Calculated properties

[PBEsol+DMFT] CuPt2Co (P4/mmm): electronic specific heat coefficient = 48.52 mJ/(mol K²)
[PBEsol+DMFT] AgPdTi2 (Fm-3m): electronic specific heat coefficient = 23.980 mJ/(mol K²)
[PBEsol+DMFT] ZnTi4SiC2 (P-6m2): electronic specific heat coefficient = 9.048 mJ/(mol K²)
[PBEsol+DMFT] TaRh, (001) film, about 11 Å thick ({0001} on the underlying hexagonal axes), with Co for the outermost Rh: electronic specific heat coefficient = 5.862 mJ/(mol K²)
[PBEsol+DMFT] Ni2Pd (C2/m), cell parameters taken from CoNi2: electronic specific heat coefficient = 41.37 mJ/(mol K²)
[PBEsol+DMFT] PtCoSe4 (P2/c): electronic specific heat coefficient = 4.032 mJ/(mol K²)
[PBEsol+DMFT] CuSr2S2O (Immm): electronic specific heat coefficient = 2.802 mJ/(mol K²)
[PBEsol+DMFT] AuNi4Sc (F-43m): electronic specific heat coefficient = 25.626 mJ/(mol K²)
[PBEsol+DMFT] Sr2Cu3S2O3 (Imm2): electronic specific heat coefficient = 13.31 mJ/(mol K²)
[PBEsol+DMFT] Mn3P (Cmcm), -2.4% uniaxial deformation along [010], cell otherwise fixed: electronic specific heat coefficient = 43.52 mJ/(mol K²) [observed: unstrained Mn3P (I-4): Sommerfeld coefficient 104 mJ/(mol K²)]
[PBEsol+DMFT] Co7Ge3 (C2/m): electronic specific heat coefficient = 66.51 mJ/(mol K²)
[PBEsol+DMFT] VTaS2Se2 (R3m), cell parameters taken from TaMoS2Se2: electronic specific heat coefficient = 21.906 mJ/(mol K²)